At the r2SCAN with spin-orbit coupling, self-consistent level, Rb3Mn2OsH9 [R-3m] shows a self-consistent anisotropy constant K in r2SCAN of -2.69 MJ/m³ and a self-consistent anisotropy energy per magnetic atom in r2SCAN of -1.796 meV.
At the PET-OMat-S+D3(BJ) (machine-learned potential) level, zincblende zinc monoxide (at p = 10 GPa) shows a volume of 11 Å³/atom. When ZnO (P63mc) at ambient pressure is measured, the volume is 11.90 Å³/atom (293 K, diffraction).
At the DFT (r2SCAN) level, the (210) surface of CaPtGe [Pnma] shows a surface energy of 1.0 J/m2.
According to PBE0@PBE, the (110) surface of Na2LiGaAs2 [Cmce] (4.6 Å film) has a surface ionization energy of 4.6 eV.
According to DFT (PBEsol), a neutral palladium monovacancy in PdCu3 [P4/mmm] (32-atom supercell at -2% (001) epitaxial strain) has a density of states within about 0.4 eV of the Fermi level of 0.331 states/eV per atom.
According to r2SCAN+rVV10, TiPtGa [P63/mmc] has a formation energy of -0.9 eV/atom.
At the DFT (PBEsol) level, CuAu-ordered GaAlAs2 [P-4m2] shows a transverse speed of sound in a polycrystal of 3.027 km/s and an elastic Debye temperature of 353.1 K.
At the DFT (r2SCAN) level, RbB5C [Pmc21] shows an electronic permittivity of 5.94, a lowest optical vibration at Γ of 141 cm⁻¹ and a highest vibration at Γ, with the longitudinal shift of 1193 cm⁻¹.